When amorphous Al2O3 with a W3Mn metal gate is calculated with r2SCAN with HSE06 band edges (remark: a learned potential made the glass; doubtful), the hole barrier is 4.327 eV.
When ZrO2 (P42/nmc) is measured, the density is 6.1 g/cm³ (tetragonal, high-temperature form). When ZrO2 (tetragonal, P42/nmc) is measured, the smallest direct gap is 5.87 eV (film, nanostructure, 5 nm layers in Al2O3 nanolaminate, Al2O3 absorption subtracted, optical transmission and reflection). We ran PBE0 on t-zirconium dioxide and found that its calculated least direct gap is 6.59 eV, its density is 6.11 g/cm³ and its energy above competing phases is 32 meV/atom.
When LiTlCe2S4 (space group Cmcm) is calculated with r2SCAN+rVV10 shifted to the HSE06 gap, the calculated onset above band gap is 0.30 eV, the onset of direct absorption at 10 per μm is 5.06 eV, the direct absorption at 589 nm is 0.00 per μm and the efficiency of an ideal solar cell 0.5 μm thick by direct absorption is 4.9 %.
When C16H12Cl4N2O2 (space group C2/c) is calculated with r2SCAN+rVV10, the electron density of states mass is 1.7 m_e, the effective density of conduction states at 300 K is 5.6e+19 per cm³, the distance to the next conduction band is 0.23 eV, the hole mass is 13 m_e, the hole density of states mass is 8.8 m_e and the effective density of valence states at 300 K is 6.6e+20 per cm³.
We ran PBEsol on neutral V_O in ruthenium(IV) oxide (space group P42/mnm) (supercell of 24 atoms) and found that its density of states within about 0.4 eV of the Fermi level is 0.718 states/eV per atom.
When holes in SmCuSn (space group P63mc) is calculated with HSE06, the Seebeck coefficient at 600 K (doping 1e+18 per cm³) is -22 μV/K, the Seebeck coefficient at 600 K (doping 1e+19 per cm³) is -22 μV/K, the Seebeck coefficient at 600 K (doping 1e+20 per cm³) is -20 μV/K and the Seebeck coefficient at 600 K (doping 1e+21 per cm³) is 8 μV/K.
When PdAs2O6 (space group P-31m) (at 600 K) is calculated with r²SCAN, the cubic forces at classical thermal displacements percent of harmonic is 16, the four phonon percent of heat carrying phonons scattering is 7 and the tunnelling percent of conductivity is 4.
When NiPdPtCu (space group I-4m2) is calculated with r²SCAN, the states at Fermi level with spin-orbit coupling is 0.66 per eV per atom.
We ran r2SCAN+rVV10 shifted to the HSE06 gap on Rb2Na2CeSe4 (space group C2/m) and found that its calculated onset above band gap is 0.31 eV, its onset of direct absorption at 10 per μm is 2.25 eV, its direct absorption at 589 nm is 5.0 per μm and its efficiency of an ideal solar cell 0.5 μm thick by direct absorption is 18.2 %.
We ran r2SCAN+U on AgNiAlF6 (space group P-31c) (at 300 K) and found that its frequency below which heat is carried in 100 nm grains (50%) is 62 cm-1 and its frequency below which heat is carried in 100 nm grains (90%) is 252 cm-1.
We ran r2SCAN+rVV10 on amorphous Sb40Se55S5 (remark: a learned potential made the glass; this method failed its lab check; its conductivities tend to be low) and found that its Allen-Feldman thermal conductivity at 300 K is 0.187 W/(m K) and its thermal diffusivity at 300 K is 0.142 mm²/s.
In the lab, unstrained LiH4PCO3 (P21/c) shows a volume of 9.95 Å³/atom (85 K, diffraction). We ran HSE06+D3(BJ) on LiH4PCO3 (space group P21/c) ([010] axis strained uniaxially by -1.2%) and found that its volume is 9.6 Å³/atom.